Calculated properties

r²SCAN run on Hf2Be17 (R-3m) finished: plasma frequency = 4.14 eV, rms Fermi velocity = 6.20 ×10⁵ m/s, resistivity times mean free path = 18.7 ×10⁻¹⁶ Ω m², lowest plasma frequency = 4.07 eV, highest plasma frequency = 4.18 eV, resistivity times mean free path along best axis = 18.5 ×10⁻¹⁶ Ω m²
r²SCAN run on AgInTe2 (I-42d) finished: energy of the cheapest swap of two unlike atoms = 0.83 eV
r²SCAN run on Ti2IrGa (F-43m) finished: site moments (Ir) = -0.11 μB
r²SCAN run on ScFeGe (Pnma) finished: mean Bader basin volume (Sc) = 11.1 Å³, mean Bader basin volume (Fe) = 15.0 Å³, mean Bader basin volume (Ge) = 22.8 Å³
r²SCAN run on Ta65Ir21Si14 glass (remark: a learned potential made the glass; this method failed its lab check) finished: total thermal conductivity (600 K) = 8.49 W/(m K)
r²SCAN run on (010)-oriented Co6GaAl5 surface (Cmmm), outermost layer Co2GaAl, subsurface Co2Al2 finished: work function = 4.73 eV
r²SCAN run on SrMn2Co2GaAl2As (P4mm) finished: volume = 16.4 Å³/atom
r²SCAN run on Ra4AmO5 (I4) finished: energy of formation = -2.55 eV/atom
r²SCAN run on zircon-type LuPO4 (I41/amd) finished: mean electron mass = 0.48 m_e
r2SCAN+rVV10 run on CH3O3PSn (P21/c) finished: bulk modulus = 18 GPa
r²SCAN run on Ca5B3N6 (Im-3m) finished: mean Bader basin volume (Ca) = 12.9 Å³, mean Bader basin volume (B) = 3.7 Å³, mean Bader basin volume (N) = 20.4 Å³
HSE run on RbGeS2 (Pnma) finished: calculated band gap = 3.11 eV
vdW-DF2 run on CuSe3Br (Pmna) finished: volume = 29.3 Å³/atom; vs experiment: volume 24.80 Å³/atom (diffraction)
GGA-PBEsol run on Al2NP (P3m1), (0001)-plane biaxial strain: +1% finished: energy relative to the unstrained cell = 1.831 meV/atom, mean in-plane stress, positive in tension = 1.979 GPa
G0W0+BSE run on C6HI2N3O6 (C2), at 1.5 GPa finished: binding energy of the lowest direct exciton = 2.005 eV, energy of the lowest bright exciton = 3.297 eV
r²SCAN run on LaSc2Cu4Al (R-3m) finished: states at the Fermi level per eV per atom of its element (La 5d) = 1.58, states at the Fermi level per eV per atom of its element (La 4f) = 0.075, states at the Fermi level per eV per atom of its element (Sc 3d) = 0.64, states at the Fermi level per eV per atom of its element (Cu 3d) = 0.098, states at the Fermi level per eV per atom of its element (Al 3p) = 0.50